Computed values

LuIrH3 (lutetium iridium hydride) (space group Cmcm) by r²SCAN => permittivity at 633 nm (ε1) 6.7, permittivity at 633 nm (ε2) 2.5
NaInSi2O6 clinopyroxene by HSE06 => volume 11.7 Å³/atom; vs lab value: volume = 11.59 Å³/atom (diffraction)
Mo-Cr-Co compound MoCrCo2 (space group Fm-3m) by r²SCAN => calculated band gap 0.00 eV
As1 Ca1 P2 (space group P-1), 300 K by r²SCAN => median free path (heat carriers) 29 nm, median speed (heat carriers) 3.0 km/s, median lifetime (heat carriers) 9.2 ps
ScCo3Si2 (space group C2/m) by r²SCAN => plasma frequency 2.01 eV, rms Fermi velocity 2.20 ×10⁵ m/s, resistivity times mean free path 28.7 ×10⁻¹⁶ Ω m², lowest plasma frequency 1.49 eV, highest plasma frequency 2.64 eV, resistivity times mean free path along best axis 17.0 ×10⁻¹⁶ Ω m²
C3H10Br3NSn (space group P21) by r2SCAN+rVV10 => gap slope with pressure -269 meV/GPa, calculated gap slope with log volume 2.90 eV, calculated least direct gap slope with log volume 2.90 eV, hydrostatic bulk modulus 10.8 GPa
FrLiPbO3 (francium lithium lead oxide) (space group P21/m) by r²SCAN => nearest neighbours (Li–O) 1.93 Å, nearest neighbours (Pb–O) 2.09 Å, nearest neighbours (Fr–O) 3.20 Å
Au-Sn compound Au5Sn (space group R32), cobalt substituting for tin, 1 of 4 replaced by PBEsol+DMFT => largest lasting moment of a d shell in the paramagnet 1.832 μB, largest instantaneous moment of a d shell 1.931 μB
γ-CuTi-type TiAg, tin substituting for silver, 1 of 16 replaced by rMS-RPBEl (remark: doubtful: it includes the strain energy of another functional's geometry) => substitution energy -0.38 eV
PtTeS/MoTe2 bilayer by r2SCAN+rVV10 with HSE06 band edges (remark: unreliable, as it has next to no gap; this method failed a lab check: barrier for holes) => hole barrier from the lower sheet into the upper 1.024 eV
Ti6ZnSb (titanium zinc antimonide) (space group P-6m2), (20-21) surface by r²SCAN => surface energy 1.62 J/m2
Sr2HfMoO6 (strontium hafnium molybdenum oxide) (space group P21/c) by r2SCAN+U shifted to the HSE06 gap => refractive index at long wavelengths 2.20, electronic permittivity 4.83, refractive index at 589 nm 2.01, birefringence at long wavelengths 0.079, birefringence at 589 nm 0.449, onset of direct absorption at 1 per μm 1.80 eV
lepidocrocite (FeO2H) (space group Cmcm) by r2SCAN+U => distance to the next valence band of its spin 0.00 eV
SiP2O7 (space group P63/m) by r²SCAN => mean longitudinal polar phonon 110 meV
Mg2CdHgTe4 (space group I-4), neutral Te interstitial, 32-atom cell, from the pure elements by r²SCAN => formation energy 1.73 eV
Y-Zr-Pt compound YZrPt (space group P4/nmm) by HSE06 => formation energy -0.97 eV/atom
Hf-Pd-In-Bi compound Hf2Pd2InBi (space group I-42d) by r²SCAN => electron density of states mass 0.91 m_e, effective density of conduction states at 300 K 2.2e+19 per cm³, distance to the next conduction band 0.00 eV, hole mass 0.66 m_e, hole density of states mass 2.0 m_e, effective density of valence states at 300 K 6.9e+19 per cm³
Cu3Co2AlO6 (copper cobalt aluminum oxide) (space group P-3m1), gap: HSE06, wavelength: 248, period: 100, width: 27, height: 150 by r2SCAN+U with the gap of HSE06, with independent particles => film's refractive index n at 248 nm 2.77, film's extinction coefficient k at 248 nm 1.59
Na3Tl3CoO8 (space group R-3m) by r²SCAN => formation energy -1.16 eV/atom
Mg1 O12 S3 Zr1 (space group R3c) by r²SCAN (remark: signs depend on the cell's orientation) => ions' part of the Pockels coefficient (r13) -1.73 pm/V, ions' part of the Pockels coefficient (r22) -1.05 pm/V, ions' part of the Pockels coefficient (r33) 0.74 pm/V, ions' part of the Pockels coefficient (r51) -0.11 pm/V
SrPt4As6 (strontium platinum arsenide) (space group C2/c) by r2SCAN + spin-orbit coupling (remark: The undoped crystal's own electrons and holes change the coefficient by 10 μV/K or more up to 10¹⁹ per cm³ at 600 K and up to 10²⁰ at 900 K, and the second set's often at heavier doping and lower temperature too. Those values, of which some even have their sign reversed, hang on the gap, and on giving electrons and holes the same relaxation time. r2SCAN usually makes a gap too narrow. HSE06 gives these bands a gap of 0.49 eV) => undoped carriers of each sign (300 K) 3.1e+16 per cm³, undoped carriers of each sign (600 K) 2.4e+18 per cm³, undoped carriers of each sign (900 K) 1.5e+19 per cm³
CuZnP (copper zinc phosphide) (space group C2) by r²SCAN => interband onset 1.19 eV, sunlight absorbed by an opaque piece 56 %, daylight through a 10 nm film 24 %, width of hyperbolic range 0.00 eV, mean interband ε2 from 800 to 2500 nm 1.1
Ca5MgTe6 (calcium magnesium telluride) (space group P31m) by PBEsol (remark: doubtful: the cell and its end members may not have kept one structure) => energy of mixing from MgTe and CaTe in the P63mc structure 20.38 meV/atom
hcp Y (space group P63/mmc) by r2SCANh => Debye temperature 274 K; vs lab value: Debye temperature = 245 K (hcp, from elastic constants)
ordered In0.25Ga0.75As (space group P-43m), gallium-site vacancy, at the chemical potential limit most favorable to the defect by r2SCAN+rVV10 with HSE06 band edges => formation energy with Fermi level in mid gap 2.59 eV
C44H22F4N4 (space group P-1) by HSE06 => calculated least direct gap 0.80 eV, calculated band gap with spin-orbit coupling 0.80 eV
AgIn5Se8 (space group P-42m) by r2SCAN + spin-orbit coupling (remark: The undoped crystal's own electrons and holes change the coefficient by 10 μV/K or more up to 10¹⁸ per cm³ at 600 K and up to 10¹⁹ at 900 K, and the second set's often at heavier doping and lower temperature too. Those values, of which some even have their sign reversed, hang on the gap, and on giving electrons and holes the same relaxation time. r2SCAN usually makes a gap too narrow. HSE06 gives these bands a gap of 1.18 eV) => undoped conductivity over relaxation time (600 K) 0.015 ×10¹⁸ per Ω m s, undoped conductivity over relaxation time (900 K) 0.20 ×10¹⁸ per Ω m s
junction between In0.5625Ga0.4375As0.5625Sb0.4375 and InSb0.0625As0.9375, (001) orientation, at the in-plane lattice constant of GaSb by HSE06 + spin-orbit coupling => electron barrier from the first layer into the second -0.289 eV, hole barrier from the first layer into the second 0.253 eV, calculated first layer's gap 0.244 eV, calculated second layer's gap 0.208 eV
ZnAu2O4 (space group I41/amd), at 300 K by r²SCAN => frequency below which heat is carried (50%) 59 cm-1, frequency below which heat is carried (90%) 157 cm-1
rhombohedral LaFeO3, +2% [11-20] uniaxial strain by optB88-vdW (remark: doubtful: the cells may differ in a second way, such as a distortion that only some of them made, so their differences needn't come from the stated change) => net magnetic moment 0.67 μB/atom; vs lab value: unstrained LaFeO3 (orthorhombic perovskite, Pnma): saturation moment per atom = 0.0088 μB (single crystal, in a saturating field, weak ferromagnetic moment of canted antiferromagnet)
Mg3Cu7Si4 (magnesium copper silicide) (space group C2/m) by r²SCAN => unscreened plasma energy of free electrons 5.26 eV, least unscreened plasma energy over polarisations 4.38 eV, lowest plasmon 16.33 eV, plasmonic quality −ε1/ε2 at 633 nm 0.29, sunlight absorbed by an opaque piece 36 %, daylight through a 10 nm film 24 %
ordered NbVGe0.5Si0.5 (space group P4mm) by r²SCAN (remark: metallic, and in good metals electrons carry most of the heat) => bulk over shear modulus 2.68, longitudinal sound speed 6.30 km/s, transverse sound speed 3.14 km/s, mean sound speed 3.53 km/s, Debye temperature 426 K, minimum lattice thermal conductivity 1.2 W/(m K)